At the HSE06 level, Tl2PdCl6 in Fm-3m shows a calculated minimum direct band gap of 1.71 eV, a calculated band gap with SOC of 1.71 eV and a calculated E$_g$^dir (with SOC) of 1.71 eV.
At the r²SCAN level, TiCu on a CdS(0001) substrate shows a γ$_{int}$ of -1.27 J/m2.
According to r²SCAN, Sc$_2$Rh$_2$In in #71 has an elastic stiffness constant C$_{44}$ of 19.8 GPa, an elastic stiffness constant C$_{55}$ of 25.2 GPa and an elastic stiffness constant C$_{66}$ of 27.4 GPa.
According to r²SCAN, GaAl$_3$N$_4$ in #156 (at 5 GPa) has a ΔV/V$_0$ of -2.269 %.
According to r²SCAN, Ti$_3$FeRh$_4$ in #12 has a bare plasma frequency ω$_{pl}$ of 3.25 eV, a Fermi-surface rms average of v$_F$ of 3.07 ×10⁵ m/s, a bulk resistivity × electron mean free path of 17.4 ×10⁻¹⁶ Ω m², a smallest intraband plasma frequency of 2.68 eV, an ω$_p$,max of 4.00 eV and a product of bulk resistivity and mean free path (ρ$_{0λ}$) along the optimal axis of 12.0 ×10⁻¹⁶ Ω m².
At the r²SCAN level, Ti$_2$MnFe$_3$ in #166 shows a calculated band gap of 0.00 eV.
At the SOGGA level, palladium substituting for aluminum (Pd$_{Al}$) in RuAl$_2$ in #139 (with 25% palladium) (remark: doubtful) shows a total spin magnetic moment of the cell of 0.127 μB and a maximum local spin moment of 0.056 μB.
At the AM05 level, Na$_2$ZnSnSe$_4$ in #121 shows a volume per atom of 23.7 Å3/atom.
According to r2SCAN+U, CeUVO$_6$ in #163 has a net magnetization of 0.33 μ_B/atom.
When CrF2 (P21/c) is measured, the volume is 12.96 Å³/atom (diffraction). At the PBE+D3 level, CrF$_2$ in #14 (remark: D3 may have made this false) shows a volume per atom of 13.2 Å3/atom.
According to r2SCAN+rVV10, amorphous Si48Se52 (remark: a learned potential made the glass; its conductivities tend to be high) has a Cahill-Pohl minimum thermal conductivity at 300 K of 0.41 W/m-K, a high-T Cahill-Watson-Pohl minimum thermal conductivity of 0.43 W/m-K, a P-wave velocity V$_P$ of 3.30 km s⁻¹ and a transverse acoustic velocity of 1.89 km s⁻¹.
According to a dielectric-dependent hybrid+SOC, β-In0.5Ga1.5O3/β-Al0.75In0.5Ga0.75O3 on β-Al0.75In0.5Ga0.75O3(001) (remark: this method failed a lab check: barrier for holes) has a valence band lineup (β-In$_{0.5}$Ga$_{1.5}$O$_3$ measured from β-Al$_{0.75}$In$_{0.5}$Ga$_{0.75}$O$_3$) of 0.023 eV.
According to r²SCAN, ZrTaSi in #139 has a formation energy per atom of -0.76 eV/atom.
At the r2SCAN+rVV10 level, two-layer RhNiTe$_4$ (remark: this method failed a lab check: work of separation) shows an interlayer separation energy of 0.734 J/m2.
According to r2SCAN+SOC, electrons in Al$_2$SeS$_2$ in #109 has a Seebeck coefficient α for a doping density of 1e+18/cm³ at 900 K of -525 μV/K, a Seebeck coefficient α for a doping density of 1e+19/cm³ at 900 K of -329 μV/K and a Seebeck coefficient α for a doping density of 1e+20/cm³ at 900 K of -155 μV/K.
According to SOGGA, cubic ScN (ε_[111] = +1.5%, uniaxial) has a lowest Γ-point phonon frequency excluding acoustic modes (imaginary reported as negative) of 300.5 cm⁻¹.
According to BEEF-vdW, ZrPd$_3$Si$_2$ in #191 has a volume per atom of 16.4 Å3/atom.
According to r²SCAN, LaAg$_2$InF$_8$ in #10 has a nearest-neighbour In–F distance of 2.17 Å, a nearest-neighbour La–F distance of 2.38 Å and a nearest-neighbour Ag–F distance of 2.45 Å.
At the r2SCAN+rVV10 level, Rb$_2$KBi$_2$ in #15 shows a magnitude of the K quadrupole coupling constant of 1.50 MHz, a highest K NQR frequency of 0.755 MHz, a V$_{zz}$ at the Bi nucleus of 66.8 ×10²¹ V/m², an EFG asymmetry parameter η at the Bi site of 0.64, a magnitude of the Bi quadrupole coupling constant of 682 MHz and a highest Bi NQR frequency of 110 MHz.
According to r2SCAN+rVV10 with HSE06 band edges, Fd-3m C(100) on R-3 MgTiO3(10-14), fit 2 has a valence band lineup (C measured from MgTiO$_3$) of 2.92 eV and a conduction band lineup (C measured from MgTiO$_3$) of 2.96 eV.
At the MACE-MPA-0 (machine-learned potential) level, CaMgSn2Al in I-4m2 shows an arithmetic mean of the Voigt and Reuss shear moduli of 4.97 GPa, a VRH Young's modulus of 14.29 GPa, an elastic stiffness constant C$_{11}$ of 56.51 GPa, an elastic stiffness constant C$_{12}$ of 27.10 GPa, an elastic stiffness constant C$_{13}$ of 30.01 GPa and an elastic stiffness constant C$_{33}$ of 58.90 GPa.
At the r²SCAN level, the 119Sn Mössbauer spectrum of orthorhombic Li$_4$SnS$_4$ shows a Sn isomer shift δ (vs. CaSnO$_3$ or SnO$_2$) of 1.25 mm/s, a quadrupole splitting ΔE$_Q$ of Sn of -0.38 mm/s, a V$_{zz}$ at the Sn nucleus of 4.51 ×10²¹ V/m² and an EFG asymmetry parameter η at the Sn site of 0.17.
At the r2SCAN+U level, NaUI$_4$Cl$_2$ in #5 shows a mean atoms-in-molecules (AIM) charge on Na of 0.89 e, a mean atoms-in-molecules (AIM) charge on U of 2.20 e, a mean atoms-in-molecules (AIM) charge on I of -0.46 e and a mean atoms-in-molecules (AIM) charge on Cl of -0.62 e.
According to r²SCAN, beta-PbO in Pbcm (temperature: 300, carriers: electrons, doping: 19) has a Fröhlich scattering rate for electrons in the pristine material at 300 K of 54.1 per ps, a deformation potential constant E$_1$ for electrons of 1.1 eV and an electronic dielectric constant supplied to AMSET of 6.2.